Calculations on orthorhombic FeNiTa3 (Cmme) (2:2 superlattice) with PBEsol+DMFT yield a largest lasting moment of a d shell in the paramagnet of 1.103 μB, a largest instantaneous moment of a d shell of 2.011 μB and a mass enhancement of the quasiparticles of 2.115. With r2SCAN+rVV10, we obtain for ZrCoBi (110) grown on cubic ZrO2 (110) a work of separation of 1.73 J/m², a shortest distance across of 1.95 Å and an interface dipole of 1.50 eV. In the lab, CuGa0.5Al0.5Se2 (alloy) shows a band gap of 2.21 eV (single crystal, 10 K, from A exciton series, wavelength-modulated reflectivity). With AM05, we obtain for orthorhombic ordered CuGa0.5Al0.5Se2 (Aem2) a theoretical band gap of 0.00 eV. Calculations on tetragonal Ga4NiZn (P4/mcc) with r²SCAN yield a resistivity times mean free path along worst axis of 9.55 ×10⁻¹⁶ Ω m². Calculations on rhombohedral Ac3K4O8Y (R-3m) with r²SCAN yield a field gradient Vzz (Y) of 6.13 ×10²¹ V/m², a field gradient's asymmetry (Y) of 0.00, a field gradient Vzz (Ac) of 48.9 ×10²¹ V/m² and a field gradient's asymmetry (Ac) of 0.42. Calculations on tetragonal CeFeSi (P4/nmm) (+2.25% biaxial strain in (001), no Poisson relaxation) with GGA-PBEsol yield a theoretical band gap of 0.00 eV. Calculations on orthorhombic B2VW (Amm2) with r²SCAN yield a mean Bader basin volume (V) of 8.5 Å³, a mean Bader basin volume (W) of 13.4 Å³ and a mean Bader basin volume (B) of 8.4 Å³. Calculations on tetragonal MnO4Zn2 (P4322) (at 600 kelvin) with r2SCAN+U yield a lattice thermal conductivity within one 100 nm grain (a) of 3.3 W/(m K), a lattice thermal conductivity within one 100 nm grain (b) of 3.3 W/(m K) and a lattice thermal conductivity within one 100 nm grain (c) of 3.5 W/(m K). With r2SCAN-L, we obtain for Au-site W (WAu) in α-AuTi (1 out of 16) a density of states within about 0.4 eV of the Fermi level of 0.697 states/eV per atom. Calculations on tetragonal CoFe2Mn2Ni (P4mm) (in the Fe2CoPt2Ni lattice) with r²SCAN yield a lowest optical phonon at the zone centre (negative if imaginary) of 109.3 cm⁻¹. Calculations on cubic Ba3Bi4O12 (Im-3m) with r²SCAN yield an electrons per atom (filled shells, O 2p) of 5.1 and a band centre from the Fermi level (filled shells, O 2p) of -2.92 eV. When F6KP (Pa-3) is measured, the volume is 14.32 Å³/atom (diffraction). Calculations on rhombohedral F6KP (R-3) with HSE (remark: doubtful) yield a volume of 14.0 Å³ per atom.